Be substituting for Ga or In at the In0.5Ga0.5P/GaAs(001) interface, 2D concentration of 1.56×10¹⁴ atoms per cm²
functional: DFT (r2SCAN)
relative energy (Ga site in bulk-like GaAs vs. main interface site): 0.02 eV
energy with respect to the principal interfacial site when replacing Ga in the eighth atomic plane of GaAs: 0.02 eV
energy difference ΔE when replacing Ga in the fourth GaAs atomic layer, measured from the main interface site: 0.01 eV
energy at the Ga site in the second atomic layer of GaAs relative to the main interface site: 0.00 eV
relative energy E_rel at the gallium site in the 1st atomic plane of In0.5Ga0.5P (main interface site taken as zero): 0.02 eV
relative energy (In site in bulk-like In0.5Ga0.5P vs. main interface site): 0.26 eV

TiW2Ru5B2 in P4/mbm
functional: DFT (r2SCAN)
imaginary part of the dielectric constant due to interband transitions at 3 eV: 32
imaginary part of the dielectric constant due to interband transitions at 5 eV: 17

PdIn in P2_13
functional: DFT (r2SCAN)
imaginary part of the dielectric constant due to interband transitions at 3 eV: 12
imaginary part of the dielectric constant due to interband transitions at 5 eV: 6.1

NaInTe2 in I4/mcm
functional: hybrid DFT (HSE06)
calculated Eg (direct): 1.59 eV
calculated E_gap with SO coupling: 1.30 eV
crystal density: 5.16 g/cc
energy above the convex hull of competing phases: 20 meV/atom

MgZn4O5 in P3m1
functional: hybrid DFT (HSE06)
calculated energy gap: 2.7 eV
lab value: Mg0.2Zn0.8O (wurtzite, P63mc): band gap 3.58 eV (film, 300 K, UV-Vis transmittance and reflectance)

La2Rh3IrGa4 in P-4m2
functional: DFT (r2SCAN)
D(EF): 0.43 per eV per atom

ordered Ba0.5Ca0.5Ga in Cmcm
functional: DFT (r2SCAN)
D(EF): 0.28 per eV per atom

Pd(100)/1L-GaTe junction
functional: r2SCAN+rVV10 with HSE06 band edges
remark: this method failed a lab check: a barrier's change between two contacts, against spectra
Schottky barrier height for electrons: 0.974 eV
Schottky barrier height for holes: 1.148 eV

Ra2PuN3 in Cmcm
functional: r2SCAN shifted to the HSE06 gap
refractive index n (λ → ∞): 2.95
electronic contribution to the dielectric constant: 8.69
n(589 nm): 2.62
optical anisotropy Δn in the long-wavelength limit: 0.040
Δn(589 nm): 0.656
lowest photon energy with direct absorption coefficient α_dir ≥ 1 μm⁻¹: 1.16 eV

Rb2PuBr6 in P21/c
functional: r2SCAN+U
Pu-projected spin moment magnitude from a calculation with spin-orbit coupling: 3.83 μB

orthorhombic sodium tantalate in Pnma, conduction-band electrons
functional: r2SCAN + spin-orbit coupling
(S²σ/τ)_max at T = 300 K: 23 ×10¹⁰ W/(m K² s)
(S²σ/τ)_max at T = 600 K: 60 ×10¹⁰ W/(m K² s)
(S²σ/τ)_max at T = 900 K: 97 ×10¹⁰ W/(m K² s)

CaAu2O4 in I4_1/a
functional: DFT (r2SCAN)
calculated Eg (direct): 2.05 eV

La6CBi2N in Fm-3m
functional: r2SCAN+rVV10
average Bader volume of La: 24.8 Å^3
average Bader volume of C: 17.3 Å^3
average Bader volume of Bi: 45.9 Å^3
average Bader volume of N: 14.9 Å^3

Ag4Hg3Sn2Se9 in P1
functional: r2SCAN+rVV10
incompressibility: 35 GPa

LiSiB in F-43m
functional: AFQMC on cohesion (with the RPA's size correction)
E_coh (AFQMC): 4.29 eV atom⁻¹
correlation fraction of the cohesive energy (E_coh^corr/E_coh): 35 %

Al2WO5 in P4/mmm
functional: DFT (r2SCAN)
maximum local moment m_max: 1.07 μB
μ_0M_s: 0.00 T
E(lowest non-FM order) − E(FM): -2 meV per magnetic atom